| Formula | Space group | Case | experimental value | Method | Remark | Result |
|---|---|---|---|---|---|---|
| La2NiPd | P21/m | - | - | r²SCAN | - | average Bader volume per La atom 23.7 Å^3; average Bader volume per Ni atom 22.5 Å^3; average Bader volume per Pd atom 26.8 Å^3 |
| CaAgBi | P63mc | La on Ca's site | - | r²SCAN+rVV10 with HSE06 band edges | - | (0/+1) level relative to the valence band maximum 0.12 eV; (0/+1) level's depth below the conduction band minimum 0.00 eV |
| phosphorene on MoSSe | - | - | - | r²SCAN+rVV10 with HSE06 band edges | - | ΔE_c (phosphorene relative to MoSSe) -0.177 eV |
| Ta5B2Si | Fmmm | Ge substituting for Si, 1 in 4 | - | WC | doubtful: it includes the strain energy of another functional's geometry | ΔE_sub 0.69 eV |
| MgNiAl4 | Cmcm | - | - | r²SCAN | - | density 3.26 g/cc; E_hull (compound itself excluded from the hull) 29 meV atom⁻¹; E_coh per atom 3.71 eV per atom; Fermi-level density of states 0.30 per eV per atom |
| NbRh | P4/mmm, #123 | -0.8% biaxial strain in the (100) plane | unstrained NbRh (P4/mmm): volume = 15.38 Å³/atom (diffraction) | SevenNet-l3i5 (machine-learned potential) | - | volume per atom 16.0 Å³ per atom |
| CoPtGe2 | P21/m, #11 | - | - | r²SCAN | - | unscreened Drude plasma frequency ħω_p 3.58 eV; minimum Drude plasma frequency over polarization directions 2.34 eV; position of the lowest plasmon resonance 19.50 eV; fraction of incident sunlight absorbed by an opaque specimen 49 %; daylight transmission at 10 nm thickness 22 %; spectral extent of optical hyperbolicity 0.00 eV |
| MnFeP2 | Pmc21 | - | - | r²SCAN+SOC | - | magnetocrystalline anisotropy constant 0.71 MJ/m³; magnetocrystalline energy 0.10 meV per magnetic atom |
| Y6RhTe2 | P-62m, #189 | - | - | r²SCAN+rVV10 | - | total spin magnetization with SOC 0.93 μB per formula unit |
| siderite (iron(II) carbonate) | - | - | - | PBE0 | in its own antiferromagnetic order | net spin moment 0.00 μB per atom |
| Ca4FeAl5Si6O24(OH)2 | Pm, #6 | - | - | r²SCAN+U | - | shear elastic modulus 68 GPa; tensile modulus 173 GPa |
| ruthenium diboride | Pmmn, #59 | mobile holes (h⁺) | - | HSE06+SOC | - | thermopower S with 1e+18 carriers/cm³ at 900 K 2 μV/K; thermopower S with 1e+19 carriers/cm³ at 900 K 2 μV/K; thermopower S with 1e+20 carriers/cm³ at 900 K 2 μV/K; thermopower S with 1e+21 carriers/cm³ at 900 K 2 μV/K |